Calculated properties

[r2SCAN+U+rVV10] Mn₃SrBr₈ in R3̄m: Mn quadrupolar coupling constant C_Q (absolute value) = 11.2 MHz, highest ν_NQR(Mn) = 3.04 MHz
[TM] AlHg₂CsTe₄ in I222 (remark: doubtful): m_h* (harmonic average over directions) = 0.773 m0
[DFT (PBEsol)] Cu₆CoPt in P4/mmm, (001) plane strained biaxially by +2.4%: net magnetic moment μ = 0.17 μB/atom
[r2SCAN meta-GGA] CmS in Fm-3m: absolute local spin moment on curium including SOC = 6.51 Bohr magnetons
[r2SCAN + SOC] SnCdCu₂Te₃Se in Cm (remark: The undoped crystal's own electrons and holes change the coefficient by 10 μV/K or more up to 10¹⁹ per cm³ at 300 K, up to 10²⁰ at 600 K and up to 10²⁰ at 900 K, and the second set's often at heavier doping and lower temperature too. Those values, of which some even have their sign reversed, hang on the gap, and on giving electrons and holes the same relaxation time. r2SCAN usually makes a gap too narrow. HSE06 gives these bands a gap of 0.51 eV): intrinsic S at T = 300 K (DOS scattering model) = -119 μV/K, intrinsic S at T = 600 K (DOS scattering model) = -103 μV/K, intrinsic S at T = 900 K (DOS scattering model) = -84 μV/K
[HSE06 hybrid DFT] AgPdZr in P4/nmm: calculated E_gap = 0.00 eV
[r2SCAN meta-GGA] TaTiS₃ in P2₁/m: stiffness matrix element C11 = 126 GPa, stiffness matrix element C12 = 45.6 GPa, stiffness matrix element C13 = 68.5 GPa, stiffness matrix element C22 = 177 GPa, stiffness matrix element C23 = 57.9 GPa, stiffness matrix element C33 = 181 GPa
[r2SCAN+rVV10] Sn(100) on litharge-type SnO(001) (remark: this method failed a lab check: a work of adhesion's change between two substrates): work of separation = 0.37 J/m2, adhesion work (no more than twice the surface energy of the metal) = 0.37 J/m2, Young–Dupré contact angle = 113 °
[r2SCAN meta-GGA] ZrPdSn in F-43m: ratio of bulk modulus to shear modulus = 2.09, longitudinal sound velocity = 5.09 km s⁻¹, v_t = 2.75 km s⁻¹, mean acoustic wave velocity = 3.07 km s⁻¹, Debye characteristic temperature = 329 K, lower limit of lattice thermal conductivity = 0.76 W/m·K
[r2SCAN meta-GGA] AgPd₃Mg₂ in P4/mmm: unscreened free-electron (Drude) plasma energy = 6.65 eV, minimum unscreened ħω_p over polarizations = 6.18 eV, Q_LSP (−ε′/ε″) at 633 nm = 0.76, absorptance averaged over the solar spectrum in the opaque limit = 30 %, luminous transmittance T_lum for a 10 nm thin film = 34 %, bandwidth of hyperbolic dispersion = 0.00 eV
[r2SCAN+rVV10] GdPbLiSe₃ in C2/m: effective hole mass parallel to a = 0.34 m0, m_h* along b = 0.47 m0, hole effective mass m_h* normal to the (001) plane = 1.4 m0
[r2SCAN meta-GGA] Y2RhCuAl4 in Amm2 (remark: metallic, and in good metals electrons carry most of the heat): ratio of bulk modulus to shear modulus = 1.64, longitudinal sound velocity = 5.81 km s⁻¹, v_t = 3.37 km s⁻¹, mean acoustic wave velocity = 3.74 km s⁻¹, Debye characteristic temperature = 421 K, lower limit of lattice thermal conductivity = 1.0 W/m·K
[r2SCAN meta-GGA] PdMgBa in Pnma: imaginary part of the dielectric constant due to interband transitions at 0.5 eV = 57, imaginary part of the dielectric constant due to interband transitions at 0.75 eV = 47, imaginary part of the dielectric constant due to interband transitions at 1 eV = 36, imaginary part of the dielectric constant due to interband transitions at 1.25 eV = 24, imaginary part of the dielectric constant due to interband transitions at 1.5 eV = 17, imaginary part of the dielectric constant due to interband transitions at 2 eV = 9.5
[r2SCAN+U] CrYSbO₆ in P3̄1c: EFG tensor eigenvalue V_zz for Sb = 4.34 ×10²¹ V/m², EFG asymmetry (Sb) = 0.00, Sb quadrupolar coupling constant C_Q (absolute value) = 57.0 MHz, highest ν_NQR(Sb) = 17.1 MHz, EFG tensor eigenvalue V_zz for O = -6.32 ×10²¹ V/m², EFG asymmetry (O) = 0.93
[r2SCAN meta-GGA] ZnPt₂Pd₅ in Pbam: mean interband ε″ (800–2500 nm) = 59
[r2SCAN meta-GGA] C40 NbSi2 in P6222: cell volume per atom = 14.6 Å^3/atom; vs observed: volume 14.60 Å³/atom (diffraction)